Computed values

## ordered Ge0.25Si0.75 [P-4m2, No. 115], N_Ge, in the growth limit that most favours this defect
r²SCAN with HSE06 band edges results
formation energy (EF = Eg/2): 3.58 eV

## CaNi2Si2 [I4/mmm], (103) surface, ending in Ni over Si
r2SCAN meta-GGA results
surface energy γ: 1.28 J/m²

## As2TeS6 [C2/m, No. 12]
r²SCAN+D4 results
sliding energy barrier: 1.78 meV Å⁻²
interlayer sliding barrier (at the harder gap if there are two): 1.78 meV Å⁻²

## amorphous Zr0.7Si0.3O2 on GaN
dielectric-dependent PBE0 results
remark: a learned potential made the glass
calculated electronic band gap of the insulating layer: 6.22 eV

## ordered Ta0.5Nb0.5N [Pmm2, No. 25]
RPA@r²SCAN results
formation energy: -1.25 eV per atom

## Ag4CaAs2 [R-3m, No. 166]
r2SCAN meta-GGA results
bare plasma frequency ωpl: 1.70 eV
√⟨v_F²⟩: 4.93 ×10⁵ m/s
ρ0 × λ: 88.3 ×10⁻¹⁶ Ω m²
minimum unscreened plasma frequency: 1.68 eV
largest principal value of ωp: 1.74 eV
ρλ product along the best axis: 85.1 ×10⁻¹⁶ Ω m²

## CuNi6Fe [P-6m2, No. 187]
r2SCAN meta-GGA results
Fe 3d projected DOS at the Fermi level (states/eV per Fe atom): 0.22
Ni 3d projected DOS at the Fermi level (states/eV per Ni atom): 0.64
Cu 3d projected DOS at the Fermi level (states/eV per Cu atom): 0.18

## UNaO4 [R-3m, No. 166]
r2SCAN meta-GGA results
V/N: 13.3 Å3/atom
measured: volume = 13.28 Å³/atom (diffraction)

## Sr6Ca6SnSi5 [P-6]
r2SCAN meta-GGA results
V/N: 31.2 Å3/atom

## PtNaGe3 [I4mm, No. 107]
r²SCAN with the coupling to phonons results
electronic heat capacity coefficient γel (r2SCAN functional): 8.56 mJ/(mol K²)

## NbTa5C6 [P-3m1, No. 164], V_Nb[0], 48 atoms per supercell, pure elements as reference
BEEF-vdW results
remark: doubtful: it includes the strain energy of another functional's geometry
defect formation enthalpy ΔHf: 4.24 eV

## Ca2Bi [I4/mmm]
r²SCAN+rVV10 results
density: 4.91 g/cm³
energy relative to competing phases: -6 meV atom⁻¹
cohesive energy of the solid: 3.26 eV per atom

## LaVxRh1−xO3 (x = 0.25) [Pnma, No. 62], substitutionally disordered alloy
r²SCAN+U results
mixing energy: -0.4 meV atom⁻¹
Ω (regular solution model): -0.012 eV per shared site
density: 7.39 g/cm³
unit-cell volume increase over the Vegard value: 0.1 %

## Au3NbTe4 [P-43m], interstitial Au
r²SCAN+rVV10 with HSE06 band edges results
remark: further charges may be stable
ZPL for capture of a valence-band hole (initial charge state 0): 0.89 eV
reorganisation energy λ for hole capture by a centre of charge 0: 0.04 eV
PL peak position for radiative hole capture by the 0 charge state: 0.85 eV
emission FWHM at 300 K for hole capture in charge state 0: 0.11 eV

## Zr2Hf2CN3 [Pmmm, No. 47]
OFR2 results
remark: doubtful: it includes the strain energy of another functional's geometry
formation energy: -1.79 eV per atom

## AlCdSbS [R3m, No. 160]
HSE06 with spin–orbit coupling results
undoped Seebeck coefficient at 600 K: -181 uV/K
undoped Seebeck coefficient at 900 K: -154 uV/K